First-principles data

Within PBE0, aluminum(II) oxide (Imm2, no. 44) (-3% biaxial strain in the (010) plane, other dimensions held) is found to have a calculated E_g^dir of 3.839 eV.

YGe₂TaO₈ (I4̄m2, no. 119) (+3% uniaxial strain along [001]) was studied in GGA-PBEsol, where its calculated E_g^dir equals 3.286 eV.

Within HSE, MgLuNO (P4/mmm, no. 123) (on the lattice of MgScNO) is found to have a calculated E_g^dir of 1.580 eV.

Mg₂AsP₇ (P1, no. 1) was studied in PBEsol+SOC, where its calculated E_g^dir equals 0.462 eV.

Within GW (G0W0@r2SCAN), Rb₃NbSeTe₃ (R3m, no. 160) is found to have a calculated E_g^dir of 2.653 eV.

Within B3PW91, magnesium orthogermanate (Imma, no. 74) (on the lattice of Mg2SiO4) is found to have a calculated E_g^dir of 5.587 eV. Experimentally, Mg2GeO4 (spinel, Fd-3m) has an optical gap of 5.1 eV (film, spectroscopic ellipsometry).

C₄H₄GaI₃N₂ (P1̄, no. 2) (-3.6% biaxial strain in the (010) plane, other dimensions held) was studied in HSE06+D3(BJ), where its calculated E_g^dir equals 3.242 eV.

skutterudite iridium triantimonide (-1.6% biaxial strain in the (111) plane) was studied in SOGGA, where its calculated E_g^dir equals 0.294 eV.

Within N12-SX, In₄AlP₅ (I4̄m2, no. 119) is found to have a calculated E_g^dir of 2.011 eV. Measurements on Al0.2In0.8P (P63mc) find a band gap of 1.8 eV (nanostructure, 300 K, broad cathodoluminescence peak assigned to the shell).

CdLa₂SiO₆ (R3̄, no. 148) was studied in evGW0@PBEsol, where its calculated E_g^dir equals 6.367 eV.

Within r²SCAN, Cd₅S₂SeTe₂ (R3m, no. 160) is found to have a calculated E_g^dir of 0.435 eV.

GeSe₂O₆ (P2₁/c, no. 14) (-1% biaxial strain in the (100) plane) was studied in r²SCAN, where its calculated E_g^dir equals 4.839 eV. Measurements on unstrained GeSe2O6 (P21/c) find a band gap of 5.27 eV (powder, optical diffuse reflectance).

SrZnO2 (R-3m) (+2% biaxial strain in the (10-10) plane) was studied in DSH, where its calculated E_g^dir equals 5.739 eV. In the lab, SrZnO2 (Pnma) shows a band gap of 3.95 eV (nanostructure, optical absorption edge).

Within HSE, Mg₃ZnSTeSe₂ (Amm2, no. 38) (on the lattice of Cd3ZnSTeSe2) is found to have a calculated E_g^dir of 1.730 eV.

Within SCAN0, ZrSiGe₂O₈ (Immm, no. 71) (at 5 GPa) is found to have a calculated E_g^dir of 5.889 eV.

Within r2SCAN+D4, TlLiZn3O4 (Cm) is found to have a calculated E_g^dir of 2.161 eV.

Within HSE, InAl₂Sb₃(010) (Cc, no. 9) (6.7 Å film) is found to have a calculated E_g^dir of 0.878 eV.

Within HSE, Cd₄SSe₃ (Pm, no. 6) (-1.6% biaxial strain in the (001) plane) is found to have a calculated E_g^dir of 1.618 eV, a ΔE vs. the undeformed cell of 3.326 meV/atom and a direction-averaged in-plane stress σ_ip (positive for tension) of -1.183 GPa.

KZnSb (P6̄m2, no. 187) was studied in HSE, where its calculated E_g^dir equals 1.222 eV.

Within HSE, Ba5Au2O8 (I4/mmm) is found to have a calculated E_g^dir of 2.867 eV.

Mg₃ZnSTe₃ (R3m, no. 160) was studied in HSE, where its calculated E_g^dir equals 2.468 eV, its m_h* (harmonic average over directions) equals 0.449 m_e, its polycrystalline shear modulus in the Voigt-Reuss-Hill approximation equals 16.91 GPa, its Hill-averaged Young's modulus equals 44.94 GPa, its elastic stiffness coefficient c11 equals 71.65 GPa and its elastic stiffness coefficient c12 equals 34.91 GPa.

Within mBJ, TiSi₂C₃ (I4̄m2, no. 119) (+1.5% uniaxial strain along [001], other dimensions held) is found to have a calculated E_g^dir of 1.697 eV.

sodium zinc antimonide (P6₃/mmc, no. 194) was studied in HSE, where its calculated E_g^dir equals 1.548 eV and its m_h* (harmonic average over directions) equals 0.162 m_e.

Within GW (G0W0@PBE), CuAu-ordered GaAlN₂ (at 16 GPa) is found to have a calculated E_g^dir of 4.916 eV.

Within GGA-PBEsol, Mg₃Hg₂Se₅ (R3m, no. 160) (on the lattice of Cd3Hg2Se5) (remark: doubtful: the gap is so narrow that the bands may be crossed or inverted) is found to have a calculated E_g^dir of 0.107 eV.

In₂HfSiO₇ (Cm, no. 8) (+0.8% uniaxial strain along [001]) was studied in GGA-PBEsol, where its calculated E_g^dir equals 2.757 eV.

Within PBE0, C₆H₁₀Br₂N₂Pt (P2₁/c, no. 14) (at 4 GPa) is found to have a calculated E_g^dir of 4.307 eV.

Within MN15-L, Cs2HfF6 (P-3m1) is found to have a calculated E_g^dir of 7.961 eV.

Ba₂La₂Cu₂Se₃S₃ (Pm, no. 6) (+1.5% biaxial strain in the (001) plane) was studied in HSE, where its calculated E_g^dir equals 1.870 eV, its ΔE vs. the undeformed cell equals 3.654 meV/atom and its direction-averaged in-plane stress σ_ip (positive for tension) equals 1.337 GPa.

strontium thioaluminate (Cccm, no. 66) was studied in HSE12, where its calculated E_g^dir equals 5.360 eV.

NaLiAl2Se4 (I-4) was studied in HSE, where its calculated E_g^dir equals 3.921 eV.

C₂N₂Te (Cmce, no. 64) was studied in HSE06+D3, where its calculated E_g^dir equals 4.254 eV and its m_h* (harmonic average over directions) equals 1.264 m_e.